V_Tm in InNa3Se6Tm2 (C2/m, #12) was studied in r2SCAN+rVV10 with HSE06 band edges (remark: further charges may be stable), where its ZPL energy for electron capture by the -2 charge state equals 0.99 eV, its Franck–Condon relaxation energy on electron trapping by the -2 charge state equals 0.40 eV, its mean phonon energy E_ph for capture of an electron by the -2 charge state equals 18 meV, its lower bound on the HR factor for electron capture at charge -2 equals 21.4, its classical electron capture barrier ΔE_b (initial charge -2) equals 0.22 eV and its E_em (radiative e⁻ capture, initial charge -2) equals 0.59 eV.
Within r2SCAN+U, CrF7MgNa2 weberite is found to have a saturation magnetisation μ_0M_s of 0.26 T.
a NaNdSe2(0001) slab (R-3m, #166) (outermost layer half a plane of Na, subsurface Se) was studied in r2SCAN+rVV10, where its specific surface energy equals 0.6 J m⁻².
Within r2SCAN0, B6Y (Pm-3m, #221) is found to have a bulk modulus K of 185 GPa. Measurements on it find a bulk modulus of 165.9 GPa (cubic CaB6-type, 300 K, synchrotron X-ray diffraction in diamond anvil cell).
Conduction-band electrons in PbFCl-type CaClH (P4/nmm, #129) was studied in HSE06 with spin–orbit coupling, where its maximum PF/τ at 600 K with a Seebeck coefficient of at least 100 μV/K in magnitude equals 9.7 ×10¹⁰ W/(m K² s) and its maximum PF/τ at 900 K with a Seebeck coefficient of at least 100 μV/K in magnitude equals 20 ×10¹⁰ W/(m K² s).
Within DFT-HSE06, monticellite (CaMgSiO4) (Pnma) is found to have an E_form of -3.1 eV per atom. In experiments on it, the formation enthalpy is -2261.9 kJ/mol (298 K).
SSe2 (P1, #1) was studied in r2SCAN and r2SCAN+rVV10 (remark: signs depend on the cell's orientation), where its EO coefficient r42 equals -0.46 pm/V, its EO coefficient r23 equals -0.36 pm/V, its EO coefficient r13 equals -0.30 pm/V, its EO coefficient r63 equals 0.30 pm/V, its EO coefficient r62 equals -0.28 pm/V and its EO coefficient r21 equals 0.27 pm/V.
Within PET-MAD-S 1.6+D3(BJ) (machine-learned potential), Bi2Cl2STe (P3m1, #156) is found to have a lowest optical phonon frequency at Γ (imaginary shown as negative) of 21.19 cm-1.
Co2MgNb (Fm-3m, #225) was studied in DFT-r2SCAN, where its plasma frequency ω_p equals 3.86 eV, its rms electron group velocity at E_F equals 4.89 ×10⁵ m/s and its figure of merit ρ_0λ equals 16.8 ×10⁻¹⁶ Ω m².
Within r2SCAN+rVV10, Ba3SeTe2 (P-3m1, #164) is found to have a shear modulus G of 20.0 GPa, an elastic modulus of 50.4 GPa, a Poisson's ratio of 0.26, a density of 5.08 g/cm3, a modulus of hydrostatic compression of 34.8 GPa and an A^U of 1.4.
Within r2SCAN+rVV10, P3221 SiO2(01-11) on I-42d CuInSe2(110), fit 2 is found to have a minimum distance across the interface d_min of 1.88 Å.
Al4Ir2LaPd (R-3m, #166) was studied in DFT-r2SCAN, where its 5d orbital population per La atom (occupied states) equals 2.2, its centroid of the occupied La 5d PDOS (E_F = 0) equals -1.88 eV, its 4f orbital population per La atom (occupied states) equals 0.1, its centroid of the occupied La 4f PDOS (E_F = 0) equals -1.45 eV, its 5d orbital population per Ir atom (occupied states) equals 8.2 and its centroid of the occupied Ir 5d PDOS (E_F = 0) equals -3.17 eV.
Within DFT-r2SCAN, Cu4Ge2Sc3Si2 (Immm, #71) is found to have an ε′(633 nm) of 10 and an imaginary part of the dielectric function at 633 nm of 21.
Np2S6Tl3U (C2/m, #12) was studied in r2SCAN+rVV10, where its electron effective mass along a equals 1.0 mₑ, its electron effective mass along the b axis equals 1.4 mₑ and its electron effective mass perpendicular to the ab plane equals 6.8 mₑ.
Within DFT-r2SCAN, BaRu4Si4 (P4_2/n, #86) is found to have an ε″ (interband, 0.5 eV) of 9.5, an ε″ (interband, 0.75 eV) of 10, an ε″ (interband, 1 eV) of 18, an ε″ (interband, 1.25 eV) of 20, an ε″ (interband, 1.5 eV) of 16 and an ε″ (interband, 2 eV) of 17.
Mn4Pr3Sn4 (Immm, #71) was studied in DFT-r2SCAN, where its 5p orbital population per Sn atom (occupied states) equals 3.3 and its centroid of the occupied Sn 5p PDOS (E_F = 0) equals -2.53 eV.
Within DFT-r2SCAN, Ta4Rh3Pd9 (P-6m2) is found to have a worst-axis ρ_0λ of 47.6 ×10⁻¹⁶ Ω m².
Al5Ru6Sc (Immm, #71) was studied in DFT-r2SCAN (remark: metallic, and in good metals electrons carry most of the heat), where its B/G equals 2.08, its longitudinal speed of sound equals 6.53 km/s, its transverse sound velocity equals 3.54 km/s, its Debye sound velocity v_D equals 3.95 km/s, its Θ_D equals 490 K and its κ_min equals 1.3 W/m-K.
CeIrSb (Pnma, #62) was studied in DFT-r2SCAN, where its elastic constant C11 equals 151 GPa, its elastic constant C12 equals 61.8 GPa, its elastic constant C13 equals 76.1 GPa, its elastic constant C22 equals 191 GPa, its elastic constant C23 equals 121 GPa and its elastic constant C33 equals 191 GPa.
Ba5PdI4 (C2/m) was studied in r2SCAN+rVV10, where its atomic volume equals 42 Å3/atom.
La3Ni7Cu2 (R-3m) was studied in DFT-r2SCAN, where its ε″ (interband, 3 eV) equals 16 and its ε″ (interband, 5 eV) equals 7.4.
Within DFT-r2SCAN, a Cu3O16P4Sr3(10-1) slab (C2/c, #15) (outermost layer SrO, subsurface O, P, O, O, Cu, O, PO, O, O, SrCu, O, O, PO, O, Cu, O, O, P, O, SrO, SrO, O, P, O, O, Cu, O and O) is found to have an atom-projected moment m of the Cu atoms closest to the surface of 0.69 Bohr magnetons.
Within RPA+ on r2SCAN's orbitals, interstitial Mo (Mo_i) diffusion in bixbyite In2O3 (triply positive, unpaired electrons: 3) (remark: At the lowest form or the saddle a carrier is only weakly bound, and spreads over much of the supercell; r2SCAN's gap at that k-point is only 0.20 eV in one structure, and the RPA is unsure at small gaps; r2SCAN's own value at that k-point differs by 0.59 eV from that with the cell's usual sampling, so the defect's levels disperse or its state differs; this method missed its lab check) is found to have a 3D migration barrier of 2.45 eV.
Na2O6PuTl3 (C2/m, #12) was studied in DFT-r2SCAN, where its effective mass of holes at an angle of 2° to [101] equals 0.79 mₑ, its hole effective mass along [010] equals 0.97 mₑ and its effective mass of holes at an angle of 2° to [10−1] equals 1.2 mₑ.
Within DFT-HSE06, V_O in rhombohedral AlLaO3 (R-3c, #167) (remark: further charges may be stable) is found to have a zero-phonon energy for hole capture at a centre of charge +1 of 3.55 eV, a Franck–Condon shift for hole capture at charge +1 of 1.16 eV, an average phonon energy for hole capture in charge state +1 of 63 meV, a lower limit on the Huang–Rhys factor for hole capture by a center of charge +1 of 18.4, a classical energy barrier for hole capture by multiphonon emission at charge +1 of 1.22 eV and an E_em (radiative h⁺ capture, initial charge +1) of 2.38 eV.
Au2InSbSe4 (P1, #1) was studied in r2SCAN+rVV10, where its elastic constant C45 equals -1.8 GPa, its elastic constant C46 equals 1.5 GPa and its elastic constant C56 equals 0.9 GPa.
MnPPd (P-62m, #189) (spins 120° order) was studied in DFT-PBEsol, where its average nearest-neighbor distance equals 2.368 Å.
Ge2Ni6Sc3 (Im-3m, #229) was studied in DFT-r2SCAN, where its bulk modulus K equals 138 GPa.
Within EAM (force field), FeNi5 (Cmmm, #65) is found to have a lowest optical phonon frequency at Γ (imaginary shown as negative) of 186.4 cm-1.
Within PET-MAD-S 1.6+D3(BJ) (machine-learned potential), a two-dimensional (2D) nanosheet of Bi2Po2S (R-3m, #166) (2 layers) is found to have a cleavage energy E_cl of 0.4 J m⁻².
Within r2SCAN+D4, BeTe (P4_2/mnm, #136) (-1% uniaxial strain along [110]) is found to have a ΔE vs. the undeformed cell of 0.418 meV/atom and a uniaxial stress (+ tensile, − compressive) of -0.564 GPa.
Ga2O7Si2 (P-1, #2) (no spin) was studied in DFT-r2SCAN, where its atomic volume equals 11 Å3/atom.